{"formula": "Mo₂TaCN₂", "sg": "P3m1", "case": "lattice parameters set to TaNb₂CN₂ values", "xc": "PBEsol", "ρab (phonon-limited, 300 K) [uOhm cm]": 30.89, "ρc (phonon-limited, 300 K) [uOhm cm]": 50.43, "electron-phonon interaction constant lambda": 0.521, "electronic mean free path at T = 300 K [nm]": 5.101}
{"formula": "Nb₂MoN₃", "sg": "P-6m2", "xc": "PBEsol", "ρab (phonon-limited, 300 K) [uOhm cm]": 38.99, "ρc (phonon-limited, 300 K) [uOhm cm]": 55.86, "electron-phonon interaction constant lambda": 0.892, "electronic mean free path at T = 300 K [nm]": 4.196}
{"formula": "InPd₂Au", "sg": "P-3m1", "case": "lattice parameters set to AuAg₂In values", "xc": "PBEsol", "ρab (phonon-limited, 300 K) [uOhm cm]": 12.57, "ρc (phonon-limited, 300 K) [uOhm cm]": 15.54, "electron-phonon interaction constant lambda": 0.349, "electronic mean free path at T = 300 K [nm]": 10.11}
{"formula": "Ti2CSn MAX phase", "sg": "P63/mmc", "xc": "PBEsol", "ρab (phonon-limited, 300 K) [uOhm cm]": 10.91, "ρc (phonon-limited, 300 K) [uOhm cm]": 25.09, "electron-phonon interaction constant lambda": 0.248, "electronic mean free path at T = 300 K [nm]": 10.56}
{"formula": "rock-salt TiC", "sg": "Fm-3m", "case": "(001) in-plane biaxial strain of +1.6%", "xc": "r²SCAN", "ρab (phonon-limited, 300 K) [uOhm cm]": 13.91, "ρc (phonon-limited, 300 K) [uOhm cm]": 12.46, "electron-phonon interaction constant lambda": 0.220, "electronic mean free path at T = 300 K [nm]": 20.37, "experiment": "unstrained TiC (Fm-3m): resistivity = 52 μΩ cm, resistivity = 58.8 μΩ cm (298 K)"}
{"formula": "IrRu₃", "sg": "P-6m2", "xc": "PBEsol", "ρab (phonon-limited, 300 K) [uOhm cm]": 7.067, "ρc (phonon-limited, 300 K) [uOhm cm]": 8.208, "electron-phonon interaction constant lambda": 0.403, "electronic mean free path at T = 300 K [nm]": 7.776}
{"formula": "AgTi₂", "sg": "I4/mmm", "xc": "PBEsol", "ρab (phonon-limited, 300 K) [uOhm cm]": 29.89, "ρc (phonon-limited, 300 K) [uOhm cm]": 20.85, "electron-phonon interaction constant lambda": 0.420, "electronic mean free path at T = 300 K [nm]": 5.952}
{"formula": "rock-salt ScS", "sg": "Fm-3m", "case": "+2.4% uniaxial strain along [001]", "xc": "PBEsol", "remark": "doubtful", "ρab (phonon-limited, 300 K) [uOhm cm]": 32.79, "ρc (phonon-limited, 300 K) [uOhm cm]": 47.81, "electron-phonon interaction constant lambda": 1.027, "electronic mean free path at T = 300 K [nm]": 2.489, "experiment": "unstrained ScS (Fm-3m): resistivity = 20 μΩ cm (300 K); unstrained ScS (rocksalt, Fm-3m): electron–phonon coupling constant = 0.61 (ceramic, by McMillan's formula, specific heat with McMillan formula)"}
{"formula": "Zr₂CN", "sg": "P-3m1", "xc": "PBEsol", "ρab (phonon-limited, 300 K) [uOhm cm]": 36.84, "ρc (phonon-limited, 300 K) [uOhm cm]": 18.58, "electron-phonon interaction constant lambda": 0.528, "electronic mean free path at T = 300 K [nm]": 5.696}
{"formula": "Al₅RhTa₂", "sg": "P4/mmm", "case": "lattice parameters set to W₂RhAl₅ values", "xc": "PBEsol", "ρab (phonon-limited, 300 K) [uOhm cm]": 44.80, "ρc (phonon-limited, 300 K) [uOhm cm]": 38.83, "electron-phonon interaction constant lambda": 0.510, "electronic mean free path at T = 300 K [nm]": 4.714}
{"formula": "3R-CaSi2", "sg": "R-3m", "case": "at 4 GPa", "xc": "r²SCAN", "remark": "doubtful", "ρab (phonon-limited, 300 K) [uOhm cm]": 44.95, "ρc (phonon-limited, 300 K) [uOhm cm]": 30.42, "electron-phonon interaction constant lambda": 0.156, "electronic mean free path at T = 300 K [nm]": 15.56, "experiment": "CaSi2 (3-layer polytype, R-3m) at ambient pressure: resistivity = 33.2 μΩ cm (polycrystal, 273 K)"}
{"formula": "hexagonal WC", "sg": "P-6m2", "case": "(0001) in-plane biaxial strain of +2%", "xc": "r²SCAN", "ρab (phonon-limited, 300 K) [uOhm cm]": 13.53, "ρc (phonon-limited, 300 K) [uOhm cm]": 18.78, "electron-phonon interaction constant lambda": 0.168, "electronic mean free path at T = 300 K [nm]": 20.85, "experiment": "unstrained WC (P-6m2): resistivity = 19.2 μΩ cm (printed as conductivity)"}
{"formula": "body-centered cubic Ta", "case": "(001) in-plane biaxial strain of +0.5%", "xc": "PBEsol", "ρab (phonon-limited, 300 K) [uOhm cm]": 12.71, "ρc (phonon-limited, 300 K) [uOhm cm]": 12.41, "electron-phonon interaction constant lambda": 0.946, "electronic mean free path at T = 300 K [nm]": 3.665, "experiment": "unstrained Ta (Im-3m): electron–phonon coupling constant = 0.73 (tunnelling); unstrained Ta (bcc, Im-3m): resistivity = 13 μΩ cm (298 K); unstrained Ta (body-centered cubic, Im-3m): resistivity = 13.5 μΩ cm (293 K)"}
{"formula": "Ni3Sn-type Rh₃Mo", "xc": "PBEsol", "ρab (phonon-limited, 300 K) [uOhm cm]": 17.68, "ρc (phonon-limited, 300 K) [uOhm cm]": 17.35, "electron-phonon interaction constant lambda": 0.417, "electronic mean free path at T = 300 K [nm]": 6.902}
{"formula": "ordered Hf₀.₇₅Ti₀.₂₅N", "sg": "P-6m2", "xc": "PBEsol", "ρab (phonon-limited, 300 K) [uOhm cm]": 30.84, "ρc (phonon-limited, 300 K) [uOhm cm]": 10.12, "electron-phonon interaction constant lambda": 0.423, "electronic mean free path at T = 300 K [nm]": 8.129}
{"formula": "rutile IrO₂", "case": "(001) in-plane biaxial strain of +2.4%", "xc": "r²SCAN", "ρab (phonon-limited, 300 K) [uOhm cm]": 8.764, "ρc (phonon-limited, 300 K) [uOhm cm]": 15.75, "electron-phonon interaction constant lambda": 0.181, "electronic mean free path at T = 300 K [nm]": 12.97, "experiment": "unstrained IrO2 (rutile, P42/mnm): resistivity = 28 μΩ cm (single crystal, in the basal plane, 300 K, resistivity), resistivity = 49 μΩ cm (single crystal, along c, 300 K, resistivity)"}
{"formula": "ordered Hf₀.₅Zr₀.₅C", "sg": "P4/nmm", "case": "2/2 superlattice", "xc": "PBEsol", "ρab (phonon-limited, 300 K) [uOhm cm]": 16.71, "ρc (phonon-limited, 300 K) [uOhm cm]": 15.71, "electron-phonon interaction constant lambda": 0.173, "electronic mean free path at T = 300 K [nm]": 22.40}